Computed values

With r²SCAN+rVV10, we obtain for ordered BeSn0.5Si0.5P2 [I-4, #82] a G of 63 GPa and an elastic modulus (E) of 154 GPa.
With r2SCAN, we obtain for Y2MnPd3Si4 [P-4m2, #115] a G of 65.6 GPa, an elastic modulus (E) of 168 GPa, a ν of 0.28, a density of 6.50 g cm⁻³, a bulk modulus of 127 GPa and a universal anisotropy factor AU of 0.11.
With r²SCAN+rVV10, we obtain for ZrTiMo2O10 [P-1] a G of 45 GPa and an elastic modulus (E) of 112 GPa.
In the lab, Bi12SiO20 (I23) shows a shear modulus of 33 GPa, a Young's modulus of 84 GPa, a Poisson's ratio of 0.28, a density of 9.21 g/cm³ (cubic, single crystal) and a bulk modulus of 63 GPa (powder, synchrotron X-ray diffraction under pressure). With r2SCAN, we obtain for sillenite-type bismuth silicon oxide a G of 29.0 GPa, an elastic modulus (E) of 73.6 GPa, a ν of 0.27, a density of 8.68 g cm⁻³, a bulk modulus of 53.1 GPa and a universal anisotropy factor AU of 0.01.
Experimentally, MoTe2 (P63/mmc) has a density of 7.7 g/cm³ and a bulk modulus of 39.4 GPa (by x-ray diffraction under pressure, on a powder). With r²SCAN+rVV10, we obtain for MoTe2 [P-6m2] a G of 21.2 GPa, an elastic modulus (E) of 53.5 GPa, a ν of 0.26, a density of 7.46 g cm⁻³, a bulk modulus of 29.9 GPa and a universal anisotropy factor AU of 4.7.
With r²SCAN+U, we obtain for AlV2O4 [C2/m, #12] a G of 91 GPa and an elastic modulus (E) of 238 GPa.
Calculations on Li6SbTe2 [P-3m1, #164] with r²SCAN+D4 yield a G of 9 GPa and an elastic modulus (E) of 25 GPa.
Calculations on monoclinic Rb2KYF6 with r2SCAN yield a G of 13.1 GPa, an elastic modulus (E) of 34.9 GPa, a ν of 0.33, a density of 3.47 g cm⁻³, a bulk modulus of 34.4 GPa and a universal anisotropy factor AU of 0.43.
With r2SCAN, we obtain for ScGeSe [P4/nmm, #129] a G of 49.4 GPa, an elastic modulus (E) of 124 GPa, a ν of 0.25, a density of 5.55 g cm⁻³, a bulk modulus of 82.6 GPa and a universal anisotropy factor AU of 0.65.
With r2SCAN, we obtain for PbAs2O6 [P63/mcm] a G of 57 GPa and an elastic modulus (E) of 148 GPa.
Calculations on MnMoN2 [Pbcm, #57] with r2SCAN yield a G of 126 GPa, an elastic modulus (E) of 325 GPa, a ν of 0.29, a density of 7.39 g cm⁻³, a bulk modulus of 252 GPa and a universal anisotropy factor AU of 1.4.
Calculations on Nb2Ni9Al [P4/mmm, #123] with r2SCAN yield a G of 90.7 GPa, an elastic modulus (E) of 239 GPa, a ν of 0.32, a density of 8.76 g cm⁻³, a bulk modulus of 219 GPa and a universal anisotropy factor AU of 0.50.
As measured, AgCuSe (eucairite) has a density of 7.7 g/cm³. Calculations on AgCuSe (copper silver selenide) [C2/m, #12] with r2SCAN yield a G of 15.1 GPa, an elastic modulus (E) of 39.2 GPa, a ν of 0.30, a density of 6.93 g cm⁻³, a bulk modulus of 25.0 GPa and a universal anisotropy factor AU of 3.3.
Calculations on ilmenite-type TiSnO3 with r²SCAN+rVV10 yield a G of 30 GPa and an elastic modulus (E) of 73 GPa.
Calculations on LaIrPtSi2 [P4/nmm, #129] with r2SCAN yield a G of 87.2 GPa, an elastic modulus (E) of 223 GPa, a ν of 0.28, a density of 10.8 g cm⁻³, a bulk modulus of 165 GPa and a universal anisotropy factor AU of 0.08.
With r2SCAN, we obtain for TiGe2O6 [C2/c, #15] a G of 54.2 GPa, an elastic modulus (E) of 137 GPa, a ν of 0.26, a density of 4.15 g cm⁻³, a bulk modulus of 95.4 GPa and a universal anisotropy factor AU of 0.14.